Simulation summary

According to DFT (r2SCAN), bismuth indate (space group R-3, no. 148) has a static dielectric constant ε_0 of 28.6. In the lab, BiInO3 (Pnma) shows a static permittivity of 45 (film, impedance analyser).
According to DFT (r2SCAN), CdH₅Rb₃ (space group I4/mcm, no. 140) ((001) plane strained biaxially by +1.6%) has a static dielectric constant ε_0 of 8.8.
According to DFT (r2SCAN), Cs2PtH4 (space group P42/mnm) has a static dielectric constant ε_0 of 5.8.
According to DFT (r2SCAN), BiBr₅IInRb₂ (space group P1, no. 1) has a static dielectric constant ε_0 of 18.4.
At the DFT (r2SCAN) level, AlAsO₆Sr₂ (space group Fm-3m, no. 225) (uniaxially strained by +1% along [111]) shows a static dielectric constant ε_0 of 17.8.
At the DFT (r2SCAN) level, Br₂CsF₂Rb (space group I4mm, no. 107) (3 GPa) shows a static dielectric constant ε_0 of 7.0.
At the r2SCAN and r2SCAN+rVV10 level, Ba₅OP₂S (space group Cmc2₁, no. 36) shows a static dielectric constant ε_0 of 23.1.
According to r2SCAN and r2SCAN+rVV10, cadmium sulphide (space group P6₃mc, no. 186) has a static dielectric constant ε_0 of 8.8. Experiment gives CdS (hexagonal, P63mc) a static permittivity of 8.9 (single crystal).
According to PBEsol+U, delafossite CuO₂Y (space group R-3m, no. 166) has a static dielectric constant ε_0 of 10.2.
According to r2SCAN and r2SCAN+rVV10, Ba₂Cu₂HfSe₅ (space group C2/m, no. 12) has a static dielectric constant ε_0 of 27.3.
At the DFT (r2SCAN) level, Ruddlesden–Popper NaO₄PrTi shows a static dielectric constant ε_0 of 22.5.
According to r2SCAN and HSE06, AgCuF₃ (space group P-1, no. 2) has a static dielectric constant ε_0 of 7.8.
According to DFT (r2SCAN), SrCu2SiS4 (space group I-42m) has a static dielectric constant ε_0 of 10.1.
At the r2SCAN and r2SCAN+rVV10 level, Ag₂SSe₂Te (space group Cc, no. 9) shows a static dielectric constant ε_0 of 21.1.
At the DFT (r2SCAN) level, orthorhombic calcium bismuth tantalate shows a static dielectric constant ε_0 of 60.0. In the lab, CaBi2Ta2O9 (Cmc21) shows a static permittivity of 81 (bismuth layer-structured, m=2, ceramic, 298 K).
At the r2SCAN+D3(BJ) level, CaSc2SnO6 (space group R3) shows a static dielectric constant ε_0 of 14.2.
According to DFT (r2SCAN), calciotantite (CaO₁₁Ta₄) has a static dielectric constant ε_0 of 37.7. Measurements on it find a static permittivity of 30 (in the basal plane, LCR meter).
According to DFT-PBEsol, BeSe₃Te₂Zn₄ (space group Imm2, no. 44) (remark: doubtful) has a static dielectric constant ε_0 of 10.5.
At the r2SCAN+U+rVV10 and HSE06 level, Br₃CsTi (space group C2/m, no. 12) shows a static dielectric constant ε_0 of 6.6.
At the DFT (r2SCAN) level, γ-yttrium pyrosilicate shows a static dielectric constant ε_0 of 9.2.
At the DFT (r2SCAN) level, half-Heusler ZrNiGe (space group F-43m) shows a static dielectric constant ε_0 of 23.3.
According to r2SCAN+U and PBEsol+U, BaCo₂O₇Sn₂ (space group C2/m, no. 12) has a static dielectric constant ε_0 of 17.2.
According to DFT-PBEsol, CInLaN₂O₂ (space group P3m1, no. 156) (in the LaYCN₂O₂ lattice) has a static dielectric constant ε_0 of 22.0.
According to r2SCAN and r2SCAN+rVV10, BaKPS₄ (space group Pnma, no. 62) has a static dielectric constant ε_0 of 8.3.